First-principles data

Within HSE06, orthorhombic perovskite NaCoF$_{3}$ is found to have a largest atomic moment of 2.65 μB, a magnetisation of 0.00 T and a lead of parallel spins over the best other order of -40 meV per magnetic atom. In the lab, it shows an ordered moment of 2.89 μB (for Co, 4 K, powder neutron diffraction).
Cs2CrH5 (P4/mmm) was studied in r²SCAN, where its largest atomic moment equals 2.23 μB, its magnetisation equals 0.00 T and its lead of parallel spins over the best other order equals -45 meV per magnetic atom.
hexagonal CeRh$_{6}$Ge$_{4}$ (P$\bar{6}$m2, hexagonal) was studied in r²SCAN, where its largest atomic moment equals 0.76 μB, its magnetisation equals 0.00 T, its size of the spin polarisation at Fermi level equals 0.00 % and its lead of parallel spins over the best other order equals -4 meV per magnetic atom.
Within r²SCAN, FeV2S4 (C2/m) is found to have a largest atomic moment of 3.34 μB, a magnetisation of 0.00 T, a size of the spin polarisation at Fermi level of 100 % and a lead of parallel spins over the best other order of -54 meV per magnetic atom.
monoclinic CuHg$_{2}$Cd$_{8}$MoTe$_{8}$Se$_{4}$ (Cm, monoclinic) was studied in r2SCANh, where its largest atomic moment equals 2.05 μB and its magnetisation equals 0.05 T.
trigonal Fe$_{2}$NiH (P$\bar{3}$m1, trigonal) was studied in r²SCAN, where its largest atomic moment equals 2.61 μB, its magnetisation equals 1.99 T, its size of the spin polarisation at Fermi level equals 58 % and its lead of parallel spins over the best other order equals 39 meV per magnetic atom.
Within r²SCAN, trigonal Mn$_{2}$Cu$_{4}$Ga$_{9}$ (P$\bar{3}$m1, trigonal) is found to have a largest atomic moment of 3.02 μB, a magnetisation of 0.00 T, a size of the spin polarisation at Fermi level of 0.00 % and a lead of parallel spins over the best other order of -56 meV per magnetic atom.
Within r²SCAN, monoclinic CaMgMn$_{2}$O$_{4}$ (Pc, monoclinic) is found to have a largest atomic moment of 3.89 μB, a magnetisation of 0.00 T and a lead of parallel spins over the best other order of -126 meV per magnetic atom.
Within r2SCAN+rVV10, triclinic AgCuSF$_{6}$ (P1, triclinic) is found to have a largest atomic moment of 0.75 μB, a magnetisation of 0.00 T and a lead of parallel spins over the best other order of -33 meV per magnetic atom.
Gd2Mo3O12 (C2/c) was studied in r2SCAN+U (remark: the magnetic order is undecided), where its largest atomic moment equals 6.88 μB, its magnetisation equals 0.70 T and its lead of parallel spins over the best other order equals 0.0 meV per magnetic atom.
Co7Pd (P-6m2) was studied in r²SCAN, where its largest atomic moment equals 1.99 μB, its magnetisation equals 1.69 T, its size of the spin polarisation at Fermi level equals 69 % and its lead of parallel spins over the best other order equals 147 meV per magnetic atom.
Within r2SCAN+rVV10, Ta6Ni7 (R-3m) is found to have a largest atomic moment of 0.50 μB, a magnetisation of 0.00 T, a size of the spin polarisation at Fermi level of 0.00 % and a lead of parallel spins over the best other order of -4 meV per magnetic atom.